Simulation summary

When NbVO4 [P2/c, #13] is calculated with r²SCAN+U, the phonon entropy Sph(50 K) is 3.6 J/(mol K), the phonon entropy Sph(100 K) is 18.0 J/(mol K), the phonon entropy Sph(200 K) is 59.4 J/(mol K), the phonon entropy Sph(298 K) is 99.0 J/(mol K), the phonon entropy Sph(600 K) is 187.8 J/(mol K) and the phonon entropy Sph(1000 K) is 260.4 J/(mol K).
When SrInF5 [C2/c, #15] is calculated with DFT-r2SCAN, the phonon entropy Sph(50 K) is 25.2 J/(mol K), the phonon entropy Sph(100 K) is 72.1 J/(mol K), the phonon entropy Sph(200 K) is 151.9 J/(mol K), the phonon entropy Sph(298 K) is 210.0 J/(mol K), the phonon entropy Sph(600 K) is 323.4 J/(mol K) and the phonon entropy Sph(1000 K) is 410.2 J/(mol K).
We ran DFT-r2SCAN on KYCu2O4 [P4/mmm, #123] and found that its phonon entropy Sph(50 K) is 9.6 J/(mol K), its phonon entropy Sph(100 K) is 44.0 J/(mol K), its phonon entropy Sph(200 K) is 120.0 J/(mol K), its phonon entropy Sph(298 K) is 182.4 J/(mol K), its phonon entropy Sph(600 K) is 308.0 J/(mol K) and its phonon entropy Sph(1000 K) is 407.2 J/(mol K).
When FePd5 [Cmmm, #65] is calculated with DFT-r2SCAN, the phonon entropy Sph(50 K) is 19.8 J/(mol K), the phonon entropy Sph(100 K) is 72.0 J/(mol K), the phonon entropy Sph(200 K) is 156.6 J/(mol K), the phonon entropy Sph(298 K) is 212.4 J/(mol K), the phonon entropy Sph(600 K) is 314.4 J/(mol K) and the phonon entropy Sph(1000 K) is 390.6 J/(mol K).
We ran r²SCAN+rVV10 on CdZnSe2 [Cm, #8] and found that its phonon entropy Sph(50 K) is 27.2 J/(mol K), its phonon entropy Sph(100 K) is 65.2 J/(mol K), its phonon entropy Sph(200 K) is 121.6 J/(mol K), its phonon entropy Sph(298 K) is 158.8 J/(mol K), its phonon entropy Sph(600 K) is 227.2 J/(mol K) and its phonon entropy Sph(1000 K) is 277.6 J/(mol K).
When Mg5MnSe6 [C2/m, #12] is calculated with DFT-r2SCAN, the phonon entropy Sph(50 K) is 35 J/(mol K), the phonon entropy Sph(100 K) is 133 J/(mol K), the phonon entropy Sph(200 K) is 296 J/(mol K), the phonon entropy Sph(298 K) is 407 J/(mol K), the phonon entropy Sph(600 K) is 610 J/(mol K) and the phonon entropy Sph(1000 K) is 762 J/(mol K).
We ran DFT-r2SCAN on Mn2VSe4 [C2/m, #12] and found that its phonon entropy Sph(50 K) is 26.6 J/(mol K), its phonon entropy Sph(100 K) is 88.2 J/(mol K), its phonon entropy Sph(200 K) is 186.9 J/(mol K), its phonon entropy Sph(298 K) is 251.3 J/(mol K), its phonon entropy Sph(600 K) is 371.0 J/(mol K) and its phonon entropy Sph(1000 K) is 459.2 J/(mol K).
When RbFeS2 [C2/c, #15] is calculated with r²SCAN+rVV10, the phonon entropy Sph(50 K) is 21.6 J/(mol K), the phonon entropy Sph(100 K) is 54.4 J/(mol K), the phonon entropy Sph(200 K) is 104.8 J/(mol K), the phonon entropy Sph(298 K) is 139.6 J/(mol K), the phonon entropy Sph(600 K) is 206.0 J/(mol K) and the phonon entropy Sph(1000 K) is 256.4 J/(mol K).
When B2 ScPt [Pm-3m, #221] is calculated with DFT-r2SCAN, the phonon entropy Sph(50 K) is 20.4 J/(mol K), the phonon entropy Sph(100 K) is 41.2 J/(mol K), the phonon entropy Sph(200 K) is 70.0 J/(mol K), the phonon entropy Sph(298 K) is 88.6 J/(mol K), the phonon entropy Sph(600 K) is 122.8 J/(mol K) and the phonon entropy Sph(1000 K) is 148.0 J/(mol K).
We ran r²SCAN+rVV10 on Zn(NH3)CO3 [Pna21, #33] and found that its phonon entropy Sph(50 K) is 16.2 J/(mol K), its phonon entropy Sph(100 K) is 45.0 J/(mol K), its phonon entropy Sph(200 K) is 96.3 J/(mol K), its phonon entropy Sph(298 K) is 137.7 J/(mol K), its phonon entropy Sph(600 K) is 233.1 J/(mol K) and its phonon entropy Sph(1000 K) is 321.3 J/(mol K).
We ran DFT-r2SCAN on ZnBe2S3 [Fdd2, #43] and found that its phonon entropy Sph(50 K) is 6.0 J/(mol K), its phonon entropy Sph(100 K) is 26.4 J/(mol K), its phonon entropy Sph(200 K) is 74.4 J/(mol K), its phonon entropy Sph(298 K) is 117.0 J/(mol K), its phonon entropy Sph(600 K) is 208.8 J/(mol K) and its phonon entropy Sph(1000 K) is 282.6 J/(mol K).
When CsBa2SnS4Cl [I4/mcm, #140] is calculated with r²SCAN+rVV10, the phonon entropy Sph(50 K) is 54.9 J/(mol K), the phonon entropy Sph(100 K) is 144.0 J/(mol K), the phonon entropy Sph(200 K) is 270.0 J/(mol K), the phonon entropy Sph(298 K) is 351.9 J/(mol K), the phonon entropy Sph(600 K) is 504.0 J/(mol K) and the phonon entropy Sph(1000 K) is 618.3 J/(mol K).
We ran DFT-r2SCAN on SrLaGaO4 [I4mm, #107] and found that its phonon entropy Sph(50 K) is 11.9 J/(mol K), its phonon entropy Sph(100 K) is 45.5 J/(mol K), its phonon entropy Sph(200 K) is 112.7 J/(mol K), its phonon entropy Sph(298 K) is 166.6 J/(mol K), its phonon entropy Sph(600 K) is 276.5 J/(mol K) and its phonon entropy Sph(1000 K) is 362.6 J/(mol K).
We ran DFT-r2SCAN on In2F3 [C2/m, #12] and found that its phonon entropy Sph(50 K) is 26.5 J/(mol K), its phonon entropy Sph(100 K) is 66.5 J/(mol K), its phonon entropy Sph(200 K) is 129.5 J/(mol K), its phonon entropy Sph(298 K) is 174.0 J/(mol K), its phonon entropy Sph(600 K) is 257.0 J/(mol K) and its phonon entropy Sph(1000 K) is 320.0 J/(mol K).
We ran DFT-r2SCAN on C15 CaNi2 [Fd-3m, #227] and found that its phonon entropy Sph(50 K) is 6.0 J/(mol K), its phonon entropy Sph(100 K) is 27.9 J/(mol K), its phonon entropy Sph(200 K) is 67.5 J/(mol K), its phonon entropy Sph(298 K) is 94.8 J/(mol K), its phonon entropy Sph(600 K) is 145.5 J/(mol K) and its phonon entropy Sph(1000 K) is 183.3 J/(mol K).
We ran r²SCAN+rVV10 on AgIn3P2Se2 [P-4m2, #115] and found that its phonon entropy Sph(50 K) is 57.6 J/(mol K), its phonon entropy Sph(100 K) is 127.2 J/(mol K), its phonon entropy Sph(200 K) is 232.8 J/(mol K), its phonon entropy Sph(298 K) is 304.8 J/(mol K), its phonon entropy Sph(600 K) is 439.2 J/(mol K) and its phonon entropy Sph(1000 K) is 540.0 J/(mol K).
We ran DFT-r2SCAN on BeSiAsP [Cc, #9] and found that its phonon entropy Sph(50 K) is 3.6 J/(mol K), its phonon entropy Sph(100 K) is 17.2 J/(mol K), its phonon entropy Sph(200 K) is 48.8 J/(mol K), its phonon entropy Sph(298 K) is 76.8 J/(mol K), its phonon entropy Sph(600 K) is 137.6 J/(mol K) and its phonon entropy Sph(1000 K) is 186.4 J/(mol K).
We ran r²SCAN+U on guyanaite (CrO(OH)) [Pmn21, #31] and found that its phonon entropy Sph(50 K) is 0.8 J/(mol K), its phonon entropy Sph(100 K) is 5.2 J/(mol K), its phonon entropy Sph(200 K) is 22.4 J/(mol K), its phonon entropy Sph(298 K) is 41.2 J/(mol K), its phonon entropy Sph(600 K) is 88.0 J/(mol K) and its phonon entropy Sph(1000 K) is 130.4 J/(mol K).
We ran DFT-r2SCAN on L12 PdCu3 [Pm-3m, #221] and found that its phonon entropy Sph(50 K) is 10.8 J/(mol K), its phonon entropy Sph(100 K) is 42.4 J/(mol K), its phonon entropy Sph(200 K) is 96.8 J/(mol K), its phonon entropy Sph(298 K) is 133.2 J/(mol K), its phonon entropy Sph(600 K) is 201.2 J/(mol K) and its phonon entropy Sph(1000 K) is 251.6 J/(mol K).
When SrZrSi3O9 [P-6c2, #188] is calculated with DFT-r2SCAN, the phonon entropy Sph(50 K) is 17 J/(mol K), the phonon entropy Sph(100 K) is 59 J/(mol K), the phonon entropy Sph(200 K) is 153 J/(mol K), the phonon entropy Sph(298 K) is 234 J/(mol K), the phonon entropy Sph(600 K) is 423 J/(mol K) and the phonon entropy Sph(1000 K) is 585 J/(mol K).
We ran DFT-r2SCAN on BaRhSbO6 [P312, #149] and found that its phonon entropy Sph(50 K) is 19.8 J/(mol K), its phonon entropy Sph(100 K) is 57.6 J/(mol K), its phonon entropy Sph(200 K) is 130.5 J/(mol K), its phonon entropy Sph(298 K) is 192.6 J/(mol K), its phonon entropy Sph(600 K) is 326.7 J/(mol K) and its phonon entropy Sph(1000 K) is 436.5 J/(mol K).
When MgSO4 [Pnma, #62] is calculated with DFT-r2SCAN, the phonon entropy Sph(50 K) is 4.2 J/(mol K), the phonon entropy Sph(100 K) is 21.0 J/(mol K), the phonon entropy Sph(200 K) is 59.4 J/(mol K), the phonon entropy Sph(298 K) is 92.4 J/(mol K), the phonon entropy Sph(600 K) is 171.0 J/(mol K) and the phonon entropy Sph(1000 K) is 239.4 J/(mol K). As measured, it has a standard entropy of 91.62 J/(mol K) (298.15 K, critical compilation of calorimetric data).
When AgZn2BO4 [I-42m, #121] is calculated with DFT-r2SCAN, the phonon entropy Sph(50 K) is 16.0 J/(mol K), the phonon entropy Sph(100 K) is 50.4 J/(mol K), the phonon entropy Sph(200 K) is 112.0 J/(mol K), the phonon entropy Sph(298 K) is 164.0 J/(mol K), the phonon entropy Sph(600 K) is 277.6 J/(mol K) and the phonon entropy Sph(1000 K) is 372.8 J/(mol K).
When orthorhombic CsPbCl3 [Pnma, #62] is calculated with r²SCAN+rVV10, the phonon entropy Sph(50 K) is 63.0 J/(mol K), the phonon entropy Sph(100 K) is 127.0 J/(mol K), the phonon entropy Sph(200 K) is 205.5 J/(mol K), the phonon entropy Sph(298 K) is 254.0 J/(mol K), the phonon entropy Sph(600 K) is 340.0 J/(mol K) and the phonon entropy Sph(1000 K) is 403.5 J/(mol K).
We ran DFT-r2SCAN on KRh2As2 [I4/mmm, #139] and found that its phonon entropy Sph(50 K) is 19.0 J/(mol K), its phonon entropy Sph(100 K) is 59.0 J/(mol K), its phonon entropy Sph(200 K) is 126.0 J/(mol K), its phonon entropy Sph(298 K) is 171.5 J/(mol K), its phonon entropy Sph(600 K) is 256.0 J/(mol K) and its phonon entropy Sph(1000 K) is 319.0 J/(mol K).
When Na2MgSiO4 [Pc, #7] is calculated with DFT-r2SCAN, the phonon entropy Sph(50 K) is 7.2 J/(mol K), the phonon entropy Sph(100 K) is 32.8 J/(mol K), the phonon entropy Sph(200 K) is 92.8 J/(mol K), the phonon entropy Sph(298 K) is 144.0 J/(mol K), the phonon entropy Sph(600 K) is 258.4 J/(mol K) and the phonon entropy Sph(1000 K) is 354.4 J/(mol K).
When AuBr [P42/ncm] is calculated with r²SCAN+rVV10, the phonon entropy Sph(50 K) is 25.2 J/(mol K), the phonon entropy Sph(100 K) is 49.8 J/(mol K), the phonon entropy Sph(200 K) is 80.6 J/(mol K), the phonon entropy Sph(298 K) is 99.6 J/(mol K), the phonon entropy Sph(600 K) is 134.0 J/(mol K) and the phonon entropy Sph(1000 K) is 159.4 J/(mol K).
When reznitskyite (CaMgVO4F) is calculated with DFT-r2SCAN, the phonon entropy Sph(50 K) is 8.8 J/(mol K), the phonon entropy Sph(100 K) is 36.0 J/(mol K), the phonon entropy Sph(200 K) is 100.0 J/(mol K), the phonon entropy Sph(298 K) is 153.6 J/(mol K), the phonon entropy Sph(600 K) is 271.2 J/(mol K) and the phonon entropy Sph(1000 K) is 368.0 J/(mol K).
When SiPN3 [Cc, #9] is calculated with DFT-r2SCAN, the phonon entropy Sph(50 K) is 1.0 J/(mol K), the phonon entropy Sph(100 K) is 6.0 J/(mol K), the phonon entropy Sph(200 K) is 25.5 J/(mol K), the phonon entropy Sph(298 K) is 47.5 J/(mol K), the phonon entropy Sph(600 K) is 106.5 J/(mol K) and the phonon entropy Sph(1000 K) is 162.0 J/(mol K).
When Ag2MgSiTe4 [I-42m] is calculated with r²SCAN+rVV10, the phonon entropy Sph(50 K) is 74.4 J/(mol K), the phonon entropy Sph(100 K) is 155.2 J/(mol K), the phonon entropy Sph(200 K) is 268.0 J/(mol K), the phonon entropy Sph(298 K) is 341.6 J/(mol K), the phonon entropy Sph(600 K) is 477.6 J/(mol K) and the phonon entropy Sph(1000 K) is 578.4 J/(mol K).
We ran r²SCAN+rVV10 on Rb2Pb3I8 [C2/m, #12] and found that its phonon entropy Sph(50 K) is 235 J/(mol K), its phonon entropy Sph(100 K) is 428 J/(mol K), its phonon entropy Sph(200 K) is 644 J/(mol K), its phonon entropy Sph(298 K) is 771 J/(mol K), its phonon entropy Sph(600 K) is 997 J/(mol K) and its phonon entropy Sph(1000 K) is 1162 J/(mol K).
When L21 Ru2HfSn is calculated with DFT-r2SCAN, the phonon entropy Sph(50 K) is 8.4 J/(mol K), the phonon entropy Sph(100 K) is 38.0 J/(mol K), the phonon entropy Sph(200 K) is 91.2 J/(mol K), the phonon entropy Sph(298 K) is 128.0 J/(mol K), the phonon entropy Sph(600 K) is 195.6 J/(mol K) and the phonon entropy Sph(1000 K) is 246.0 J/(mol K).